DFT results

compound  space group  system  theory  electronic heat capacity coefficient γ [mJ/(mol K²)]  experiment
Ti2Co  I4/mmm, no. 139  +2.4% axial strain in the [110] direction  PBEsol+DMFT  9.369  Ti2Co (Fd-3m): Sommerfeld coefficient = 5.85 mJ/(mol K²) (by heat capacity, on a single crystal)
BeCo2Si  P4/mmm, no. 123  -  PBEsol+DMFT  5.452  -
Co2PtNi4  Imm2, no. 44  -  PBEsol+DMFT  133.42  -
μ-Fe7Mo6  -  -  PBEsol+DMFT  87.46  -
kotulskite (PdTe)  P6_3/mmc, no. 194  -  PBEsol+DMFT  2.524  Sommerfeld coefficient = 6.3 mJ/(mol K²) (below 10 K, from the heat capacity, on a polycrystal)
FeCoSi  Pnma, no. 62  under biaxial strain of +2.4% in the (010) plane  PBEsol+DMFT  22.086  -
CoAu2AgIn (11-20) surface  P3m1, no. 156  slab thickness = 4.3 Å  PBEsol+DMFT  18.890  -
Ba3Ti2O6  I4/mmm, no. 139  -  PBEsol+DMFT  14.98  -
NbCrSi  P-62m, no. 189  -  PBEsol+DMFT  4.965  -
Co4ZnGa3  R-3m, no. 166  -  PBEsol+DMFT  9.176  -
W2V2S5Te3  Pm  -2.25% biaxial strain in the (100) plane  PBEsol+DMFT  20.71  -
Ni3Si  Pm-3m, no. 221  -  PBEsol+DMFT  7.152  -